BeCdSn₂As₄ (space group I-4), tin-on-beryllium antisite | HSE06 (remark: further charges may be stable) | transition level ε(2+/+) measured from the VBM: 0.81 eV | transition level ε(2+/+) measured down from the CBM: 0.02 eV | transition level ε(+/0) measured from the VBM: 0.83 eV | transition level ε(+/0) measured down from the CBM: 0.00 eV
Ca₄Sn₂F (space group I4/mmm) | r2SCAN (remark: elastically unstable) | mass density: 3.60 g/cc
Ba₅Sb₂OS (space group P4/mmm) | r2SCAN+rVV10 | hole eff. mass (ab plane): 0.25 mₑ | c-axis hole effective mass: 3.2 mₑ
C15 YFe₂ | PBE | net magnetic moment μ: 1.05 μB per atom [lab value: saturation moment per atom = 0.967 μB (cubic, magnetization)]
CaGaAl₂ (space group Pnma) | r2SCAN | mean Bader charge on calcium atoms: 1.38 e | mean Bader charge on gallium atoms: -2.18 e | mean Bader charge on aluminum atoms: 0.40 e
Nb₅Se₈ (space group P6₃/mmc) | r2SCAN | N(EF): 0.34 per eV per atom
ordered VGa₀.₇₅Al₀.₂₅ (space group Pm) | r2SCAN | V 3d electron count per atom (filled states): 4.0 | occupied V 3d band centre relative to EF: -1.79 eV | Ga 4s electron count per atom (filled states): 1.1 | occupied Ga 4s band centre relative to EF: -7.34 eV | Ga 4p electron count per atom (filled states): 2.4 | occupied Ga 4p band centre relative to EF: -3.81 eV
TlFeF₃ (space group Cmmm) | r2SCAN+U (remark: elastically unstable) | elastic constant C11: 128 GPa | elastic constant C12: 66.1 GPa | elastic constant C13: 52.8 GPa | elastic constant C22: 131 GPa | elastic constant C23: 54.3 GPa | elastic constant C33: 126 GPa
Sr2AlVO5 (space group Ima2) | r2SCAN+U | elastic constant C11: 186 GPa | elastic constant C12: 99.9 GPa | elastic constant C13: 80.6 GPa | elastic constant C22: 246 GPa | elastic constant C23: 84.8 GPa | elastic constant C33: 261 GPa
Rb₂MoOCl₅ (space group I4mm) | LDA (remark: doubtful: the gap is so narrow that the bands may be inverted) | average electron effective mass: 1.63 mₑ
Nb₆C₅/InAlAs₂(110) | r2SCAN | interface energy per unit area: 1.58 J m-2
Sc₃C₄ (space group P2/c) | r2SCAN | bulk modulus B: 145 GPa [lab value: Sc3C4 (P4/mnc): bulk modulus = 144 GPa]
Nb₂GaC (space group R3m) | PBEsol | formation enthalpy: -0.61 eV/atom
Mg₂Ti₂Ir₃ (space group R-3m) | r2SCAN | reflectance at 450 nm: 44 % | reflectance at 550 nm: 45 % | reflectance at 633 nm: 49 % | reflectance at 650 nm: 50 %
ordered CdTe₀.₇₅S₀.₂₅ (space group Pmm2) | r2SCAN's bands fitted to HSE06's (with spin-orbit coupling) | bandgap of the input band structure (HSE06 with SOC): 1.15 eV
ordered Mg₀.₅Hg₀.₅Se (space group P3m1) | r2SCAN+rVV10 | energy above the convex hull: 80 meV/atom | cohesive energy of the solid: 2.77 eV/atom | mass density: 6.47 g/cc | DFT+SOC formation energy: -0.787 eV/atom
Ag₃Cu₂Al₃ (space group R3m) | PBEsol | lowest q = 0 optical phonon frequency ν_opt (minus sign if imaginary): 39.29 cm^-1
La₆IrTe₅ (space group C2/m) | r2SCAN+rVV10 | mass density: 6.93 g/cc
SnSbF₅ (space group Cc), 119Sn Mössbauer spectrum | r2SCAN | isomer shift (IS) at the Sn site relative to CaSnO₃ or SnO₂: 3.57 mm/s | electric quadrupole splitting at the tin nucleus: 1.49 mm/s | Vzz at the Sn nucleus: -17.8 ×10²¹ V/m² | EFG asymmetry (Sn): 0.27
Pd₇GaAs₂Te₂ (space group I4/mmm) | r2SCAN | L*: 86 | a* coordinate in CIELAB color space: -1 | yellowness (b*): 6 | CIE 1976 a,b chroma: 6
BaAcFeO₄ (space group I4mm) | HSE06 | size of the largest magnetic moment inside any iron atomic sphere: 3.96 Bohr magnetons | size of the largest magnetic moment inside any oxygen atomic sphere: 0.12 Bohr magnetons
RbBeScTe₃ (space group Cmcm) | r2SCAN+rVV10 | energy above the convex hull: 6 meV/atom | cohesive energy of the solid: 3.87 eV/atom | mass density: 4.72 g/cc | DFT+SOC formation energy: -1.122 eV/atom
LaAu₈Zn₄ (space group I4/mmm) | r2SCAN | calculated Eg (with SOC): 0.00 eV
Ni₂O(PO₄) (space group Pnma), double counting: following, bands: pbesol, kelvin: 600 | PBEsol+DMFT at 600 K with no U on the anions, paramagnetic | Eg (DMFT, paramagnetic): 0.0 eV | largest PM-state long-lived site magnetic moment along one axis calculated with DMFT: 1.54 Bohr magnetons | largest DMFT instantaneous local moment m_inst along the spin quantisation axis: 1.711 Bohr magnetons